formula & space group & system & observed & method & cell volume per atom [Å^3/atom] \\
\hline
tetragonal Mg$_{5}$RhAg & P4/mmm, no. 123 & - & - & r²SCAN & 20 \\
monoclinic Zn$_{2}$Si$_{2}$PAs$_{3}$ & C2, no. 5 & +1% (001) biaxial strain & - & PET-OMat-S (machine-learned potential) & 22 \\
orthorhombic Sc$_{2}$Ga$_{3}$N$_{5}$ & Imm2, no. 44 & - & - & r²SCAN & 13 \\
hexagonal TiSe$_{2}$ & P6$_{3}$/mmc, no. 194 & - & TiSe2 (P-3m1): volume 21.60 Å³/atom (diffraction) & rev-vdW-DF2 & 21 \\
cubic SrMg$_{2}$ & Fd-3m, no. 227 & - & SrMg2 (P63/mmc): volume 31.40 Å³/atom (diffraction) & r²SCAN & 31 \\
monoclinic BaPdSe$_{2}$O$_{6}$ & C2/c, no. 15 & - & - & GGA-PBEsol & 17 \\
rhombohedral Au$_{2}$GeBi & R-3m, no. 166 & - & - & r²SCAN & 22 \\
VRhSn & F-43m & - & - & HSE06 & 18 \\